Simulation summary

With r²SCAN, we obtain for BaSrYNbO6 (F-43m, no. 216) an energy offset between the first and second valence bands of 0.00 eV.
Calculations on SrPbHfNbO6 (P4/nmm) with MACE-MPA-0 (machine-learned potential) yield an enthalpy of formation of -2.79 eV per atom.
With PET-OMat-S (machine-learned potential), we obtain for ScZr3N4 (Cmmm) a min. optical phonon freq. at Γ (imag. as negative) of 156.1 1/cm.
Calculations on FeIn(BO3)2 (R-3, no. 148) (start: r²SCAN) with spin-polarised G0W0@r2SCAN (with r2SCAN+U's spin-orbit coupling added) yield a G0W0 quasiparticle band gap including spin-orbit coupling (r2SCAN starting point) of 3.86 eV, a CBM exchange splitting Δex (G₀W₀/r²SCAN + SOC) of 0.00 eV and an E(lowest empty d) − E_CBM (G₀W₀/r²SCAN + SOC) of 0.00 eV.
With r²SCAN, we obtain for ordered Mg0.5Hg0.5S (Pmc21, no. 26) a mean force-constant self-term for Mg of 108 N/m, a mean force-constant self-term for Hg of 69 N/m and a mean force-constant self-term for S of 119 N/m.
Calculations on TaW2Cu (Fm-3m, no. 225) with RPA@r2SCAN yield an enthalpy of formation of 0.47 eV per atom.
With r²SCAN, we obtain for CaAg2TeS4 (Imma, no. 74) a cell volume per atom of 21.3 Å³ per atom.
In the lab, CaMg2 (P63/mmc) shows a Poisson's ratio of 0.22 (single crystal, from measured single-crystal elastic constants) and a bulk modulus of 28.9 GPa. In the lab, CaMg2 (P63/mmc) shows a shear modulus of 21.3 GPa (Voigt average from measured stiffnesses). Calculations on CaMg2 (Fd-3m) with r²SCAN yield a G-modulus of 22.8 GPa, an E-modulus of 55.2 GPa, a Poisson ratio (ν) of 0.21, a D_calc of 1.73 g/cm3, a modulus of hydrostatic compression of 31.6 GPa and a universal anisotropy factor AU of 0.40.